First-principles data

Calculations on UAlNaO5 [C2/c] with r2SCAN yield a volume of 14.2 Å³ per atom.

With PBEsol, we obtain for TaGe [F-43m] a volume of 24.2 Å³ per atom.

Calculations on C3IN [P21/m] with rVV10 yield a volume of 20.4 Å³ per atom.

With MS-B86bl, we obtain for InLa2SrN [P4/mmm] a volume of 27.9 Å³ per atom.

With PBEsol, we obtain for KO [P42/mnm] (remark: doubtful: two programs disagree under PBEsol) a volume of 21.0 Å³ per atom. In the lab, KO (Cmce) shows a volume of 19.10 Å³/atom (diffraction).

With HSE06+D3(BJ), we obtain for C12H32N2S9 [C2] a volume of 11.5 Å³ per atom.

With r2SCAN, we obtain for Sn2Ag [I4/mcm] a volume of 23.7 Å³ per atom.

With r2SCAN, we obtain for Zn6CaSi2 [P4/mmm] a volume of 16.2 Å³ per atom.